Q: What does DFT-r2SCAN give for tetragonal silver indium disulfide (remark: signs depend on the cell's orientation)?
A: The e14 component of the piezoelectric stress tensor is 0.35 C/m² and the e36 component of the piezoelectric stress tensor is 0.28 C/m².

Task: estimate the DFT-r2SCAN result for PaUAs4 (P4mm).
Answer: magnitude of m_s(U) with SOC 1.73 μ_B

Task: estimate the DFT-PBEsol result for RuNiCuAl3 (P4mm).
Answer: atomic volume 12.7 Å³ per atom

Task: estimate the DFT-r2SCAN result for Ag6Zn3F14 (P3).
Answer: m_h* (ab plane) 36 mₑ and effective mass of holes in the c direction 22 mₑ

Q: What does r²SCAN+rVV10 give for ordered Mg0.5Cd0.5Se (R3m)?
A: The avg. Bader vol. (Mg) is 6.9 Å^3, the avg. Bader vol. (Cd) is 21.9 Å^3 and the avg. Bader vol. (Se) is 40.0 Å^3.

Q: What does DFT-HSE06 give for the Ba(K) defect in K4ZnAs2 (R-3m) (6c site (0, 0, 0.21))?
A: The (1+/0) thermodynamic transition level above the valence band edge is 1.37 eV and the (1+/0) thermodynamic transition level below the conduction band edge is 0.06 eV.

Q: What does DFT-r2SCAN give for Pd3Au2 (P21/m)?
A: The average QTAIM charge of Pd is 0.07 e and the average QTAIM charge of Au is -0.10 e.

Q: What does DFT-r2SCAN give for TiGe3C4 (R3m) (in the unit cell of TiSi3C4)?
A: The mean NN distance is 1.917 angstrom and the mean distance d_avg of the 4 nearest atoms from the Ge site is 1.915 angstrom.

Q: What does r²SCAN + SOC give for p-type conduction in SmTiO3Cl (C2/m)?
A: The thermoelectric power (TEP) at 900 K with doping of 1e+18 per cubic centimetre is 865 μV K⁻¹, the thermoelectric power (TEP) at 900 K with doping of 1e+19 per cubic centimetre is 666 μV K⁻¹, the thermoelectric power (TEP) at 900 K with doping of 1e+20 per cubic centimetre is 468 μV K⁻¹ and the thermoelectric power (TEP) at 900 K with doping of 1e+21 per cubic centimetre is 269 μV K⁻¹.

Task: estimate the vdW-DF3-opt1 result for BaLi4P2 (Cmmm).
Answer: DOS near E_F (about ±0.2 eV) 0.147 states/eV per atom

Q: What does r²SCAN+rVV10 give for Ra4Hf3S10 (I4/mmm)?
A: The energy above the convex hull is 0.0 meV per atom, the crystal binding energy relative to isolated atoms is 5.56 eV atom⁻¹, the ρ is 6.51 g/cm3 and the SOC-corrected formation energy is -2.168 eV atom⁻¹.

Q: What does PBE0 give for CdSc4P4S (R3m)?
A: The calculated lowest direct bandgap is 2.950 eV.

Task: estimate the DFT-r2SCAN result for ZnTa2O6 (Pbcn).
Answer: formation energy from the elements -2.79 eV atom⁻¹

Task: estimate the PBEsol+DMFT result for AlB2-type chromium diboride (P6/mmm) (+2.25% biaxial strain in (11-20), no Poisson relaxation).
Answer: max. long-lived d moment (PM state) 1.228 μ_B, largest instantaneous d-shell moment m_inst 2.238 μ_B and quasiparticle mass renormalization 3.029

Q: What does DFT-r2SCAN give for Hf4ZnGaC2 (P-6m2)?
A: The ε′(633 nm) is -0.82 and the Im(ε) at 633 nm is 12.

Task: estimate the DFT-r2SCAN result for Ni4As3SeS4 (R3).
Answer: worst-axis resistivity scaling figure of merit ρ_0 × λ 46.1 ×10⁻¹⁶ Ω m² and spin polarization of the current -4 %

Task: estimate the DFT-r2SCAN result for CaCl2 (P42/mnm).
Answer: net magnetic moment μ 0.00 μB per atom

Task: estimate the LAK result for WTa3Se8 (P-6m2).
Answer: DOS near E_F (about ±0.4 eV) 0.480 states/eV per atom

Q: What does DFT-r2SCAN give for Y2Rh2Al (Immm)?
A: The shortest Rh–Al bond length is 2.53 angstrom and the shortest Y–Rh bond length is 2.94 angstrom.

In the lab, Sb2S3 (Pnma) shows a smallest direct gap of 1.72 eV (single crystal, direct, optical absorption).
Q: What does HSE06+D3(BJ) give for diantimony trisulfide (Sb2S3) (Pmn21)?
A: The calculated lowest direct bandgap is 2.306 eV.

Task: estimate the r²SCANh result for Ba2ZnSb2 (Ibam).
Answer: calculated E_g 0.98 eV

Q: What does DFT-r2SCAN give for Mg2ZrRh4Sn (P4/mmm)?
A: The formation energy from the elements is -0.78 eV atom⁻¹.

Q: What does r²SCAN+rVV10 give for Ni(001)/KTaO3(110) (cubic perovskite type) (remark: this method failed a lab check: a work of adhesion's change between two substrates)?
A: The interface separation energy is 1.36 J/m2, the work of adhesion (capped at twice the metal surface energy) is 1.36 J/m2 and the contact angle θ is 122 degrees.

Q: What does DFT-r2SCAN give for SrBe3O4 (P-62c)?
A: The ratio of bulk modulus to shear modulus is 1.74, the compressional wave velocity is 8.45 km/s, the transverse acoustic velocity is 4.82 km/s, the Debye velocity is 5.36 km/s, the characteristic Debye temperature Θ is 737 K and the κ_ph,min is 2.1 W/m·K.

Q: What does DFT-r2SCAN give for the (11-20) facet of BaSrPtGe (R3m) (4.4 Å thick film)?
A: The mean NN distance is 2.747 angstrom, the vertical distance between the film's topmost and bottommost nuclei is 2.743 angstrom and the shortest interatomic distance is 2.469 angstrom.

Q: What does DFT-r2SCAN give for V3Fe2Ga2 (R-3m)?
A: The compression modulus is 128 GPa.

In the lab, LiBeSb (P63mc) shows a volume of 16.78 Å³/atom (diffraction).
Task: estimate the r²SCAN+rVV10 result for LiBeSb (P63mc).
Answer: atomic volume 16.8 Å³ per atom

Q: What does HLE16 give for CrRuP (Pnma) (+2.4% biaxial strain in (001), no Poisson relaxation)?
A: The max. atomic spin moment m_s is 4.062 μ_B.

Task: estimate the r²SCAN+rVV10 result for FrTaCl6 (C2/c).
Answer: calculated direct gap E_g^dir 3.20 eV, calculated band gap with SOC 3.09 eV and calculated minimum direct band gap with spin-orbit coupling 3.12 eV

Q: What does r²SCAN+D3(BJ) give for stannic fluoride (SnF4) (C2/c) (at a pressure of 2 GPa)?
A: The electron effective mass m* is 0.50 mₑ.

Q: What does PET-MAD-S 1.6 (machine-learned potential) give for Rb2HfBr6 (Fm-3m)?
A: The atomic volume is 34.1 Å³ per atom.

Q: What does r²SCAN+rVV10 give for Ba2OBr2 (Ibam) (evaluated at temperature T = 300 K)?
A: The κ_L is 1.2 W/m·K, the lattice thermal conductivity κ_l in the absence of isotopic disorder is 1.2 W/m·K, the lattice thermal conductivity of a polycrystal with 100 nm grains is 0.98 W/m·K, the phonon thermal diffusivity D_ph is 0.92 mm²/s, the C_V per unit volume is 1.27 MJ/(m³ K) and the heat-capacity-weighted anharmonic linewidth-to-frequency ratio in percent is 3.4.